Crystal	Space group	Case	Method	Remark	Volume [Å3/atom]	experiment
Sr2SeI2	C2/m	-	r2SCAN+D3(BJ)	-	39	-
CsTlTi4V6O24	R-3	-	r2SCAN+U	-	15	-
Hf3TiMo2C4N2	C2	-	GGA-PBEsol	-	11	-
hexagonal diamond silicon	P6_3/mmc	-	CAM-B3LYP	-	20	Si (Fd-3m): volume 20.02 Å³/atom (298 K, diffraction)
IrAsTe	Pmn2_1	-1% biaxial strain in the (100) plane	rSCAN	-	20	-
ordered PdSi0.25Ge0.75	Pmm2	-	SevenNet-l3i5 (machine-learned potential)	-	21	-
KAg2RhCl8	P-1	-	r2SCAN+rVV10	-	23	-
Na3Rh2NpS6	C2/m	-	r²SCAN	-	19	-
SrZnTe2	P-421m	-	r²SCAN	-	33	-
Sr3FeBi2O9	P-3m1	-	r²SCAN	-	14	-
La2Y2O4I3Br	I4mm	-	rev-vdW-DF2	-	24	-
YNbN2	P3m1	P3m1 order with 25% unlike pairs	MACE-MPA-0 (machine-learned potential)	-	12	-
Nb2Ru5Ir	Pmmm	-	GGA-PBEsol	-	14	-
α-mercury sulfide	-	-	PET-MAD-S 1.6+D3(BJ) (machine-learned potential)	-	24	volume 23.55 Å³/atom (diffraction)
copper molybdate	Cmcm	-	r2SCAN+U+rVV10	-	13	CuMoO4 (P-1): volume 11.13 Å³/atom (diffraction)
RbHgAuS2	P2/c	-	r2SCAN+rVV10	-	27	-
ZrRhPdPt	Pmmm	-	r²SCAN	-	16	-
CsAuBr4	P21/c	-	r2SCAN+rVV10	-	35	-
WSiSe	P4/nmm	-	rev-vdW-DF2	-	17	-
In2BiTe	R-3m	-	DFT-LDA	-	28	-
Li2HfZn3	P4/mmm	-	HSE	-	16	-
KPb2Cl5	P21/c	-	PBE+D3	it relaxed far from the starting structure	27	volume 27.44 Å³/atom (diffraction)
cesium iodate	R3m	-	rVV10	-	20	volume 20.37 Å³/atom (296 K, diffraction)
Mg2YSi2	P4/mmm	-	HSE	-	20	-
SrAg5	P6/mmm	-	GGA-PBEsol	-	21	volume 21.29 Å³/atom (diffraction)
Sr2V2O5	Pmmm	-	GGA-PBEsol	-	12	-
Mg2Sc4Zr3N9	Immm	-	r²SCAN	-	11	-
Ge2Si3C7	Amm2	-	r2SCAN+rVV10	-	14	-
CaAu2Ga3	P6/mmm	-	HSE	-	19	-
Ti3NbIn2N2	P3m1	-	r²SCAN	-	15	-
Sr4PbTe5	I4/mmm	-	PET-OMat-S (machine-learned potential)	-	38	-
Sc5Zr4Ag	P4/mmm	-	r²SCAN	-	23	-